Calculated properties

Calculations on gallium chromium telluride (GaCrTe3) in P2_1/m with r²SCAN+rVV10 shifted to the HSE06 gap yield a calculated E_onset − Eg of 0.38 eV, a direct absorption onset at α = 10 μm⁻¹ of 1.77 eV, a direct absorption coefficient at 589 nm of 27 per μm and an ideal solar cell efficiency for a 0.5 μm thick absorber with direct absorption only of 11.7 %.

Calculations on sodium aluminum titanium oxide (NaAlTiO4) in Pmc2_1 with DFT (r2SCAN) yield a calculated density of 3.96 g cm⁻³, a ΔE vs. competing phases of 23 meV per atom and an atomization energy per atom of 5.99 eV per atom.

Calculations on amorphous Al58Si42 oxynitride with 50% N with r²SCAN+rVV10 (remark: a learned potential made the glass) yield an electronic dielectric constant of 3.40 and a static permittivity εs of 8.74.

With r²SCAN with HSE06 band edges, we obtain for Ti on Al's site in berlinite (AlPO4) in P3121 an ε(0/+) − Ev of 4.36 eV, an Ec − ε(0/+) of 3.36 eV, an ε(-/0) − Ev of 6.00 eV, an Ec − ε(-/0) of 1.71 eV, an ε(2-/-) − Ev of 6.68 eV and an Ec − ε(2-/-) of 1.04 eV.

With MS0, we obtain for lanthanum cadmium silicide (La2CdSi2) in C2/m an electronic DOS in a window of about ±0.2 eV centered on the Fermi energy of 0.357 states/eV per atom.

Calculations on As4Ni3PdTiZr2 in Pm with DFT (r2SCAN) yield an E_f of -0.8 eV per atom.

Calculations on Li2MgPd2In2 intermetallic in R-3m with DFT (r2SCAN) yield an E_f of -0.6 eV per atom.

With hybrid DFT (HSE06), we obtain for strontium gold sulfide (SrAu2S2) in I4_1/amd a calculated smallest direct gap of 2.42 eV, a bandgap calculated with spin–orbit coupling (SOC) of 2.15 eV and a calculated direct band gap with SOC of 2.15 eV.

Calculations on the Te 3d5/2 core level of alpha-GeTe in R3m with hybrid DFT (HSE06) yield an EB measured from E_VBM of 569.69 eV.

With DFT (r2SCAN), we obtain for As2BaO6 in P6_3/mcm a C11 of 257 GPa, a C12 of 111 GPa, a C13 of 56.0 GPa, a C33 of 162 GPa and a C44 of 38.3 GPa.

In experiments on undoped AgIn5Te8 (P-42m), the band gap is 1.11 eV (optical). With hybrid DFT (HSE06), we obtain for a substitutional Cl impurity at the Te site (Cl(Te)) (next to 3 In) in silver indium telluride (AgIn5Te8) in P-42m (substituted fraction x = 1/16) a calculated largest Eg near the Fermi energy of 0.307 eV and a calculated HOMO-LUMO gap of 0.000 eV.

Calculations on Br3Cl3GeRbSc in P1 with PET-OMat-S (machine-learned potential) yield a modulus of rigidity (Hill average) of 4.64 GPa, an isotropic Young's modulus in the Voigt–Reuss–Hill (VRH) scheme of 12.40 GPa, a highest Gamma-point phonon wavenumber of the calculated cell of 285.0 cm⁻¹, a mixing energy relative to RbScGeCl6 and RbScGeBr6 in the P312 structure of -0.647 meV per atom, a Hill-averaged Poisson ratio of 0.337 and a polycrystalline longitudinal sound velocity of 2.556 km s⁻¹.

Calculations on Li7O6Sb in R3 with DFT (r2SCAN) yield a frequency of the most intense Raman mode of 700 cm⁻¹, a percent of the area under the Raman spectrum due to the strongest band of 38, a scattering efficiency of the strongest Raman-active phonon of 60 ×10⁻⁹ per cm per sr, a summed Raman efficiency ΣS_i (all peaks) of 160 ×10⁻⁹ per cm per sr and a mean ε∞ of 2.98.

With r²SCAN+rVV10 with HSE06 band edges, we obtain for Al vacancy in CuHg2AlSe4 in I-4 (remark: further charges may be stable) a no. of unpaired electrons for defect charge 0 of 1, a no. of unpaired electrons for defect charge -1 of 0.00 and a no. of unpaired electrons for defect charge -3 of 0.00.

Calculations on V3In intermetallic in Pm-3n with HSE12s yield a total magnetic moment per atom of 1.5 μB per atom.

Calculations on Sc2PdGa intermetallic in Pmma with DFT (r2SCAN) yield a number of electrons in occupied 3d states per Sc atom of 1.8, an occupied Sc 3d band center relative to the Fermi level of -2.07 eV, a number of electrons in occupied 4d states per Pd atom of 9.2, an occupied Pd 4d band center relative to the Fermi level of -3.58 eV, a number of electrons in occupied 4s states per Ga atom of 1.2 and an occupied Ga 4s band center relative to the Fermi level of -6.61 eV.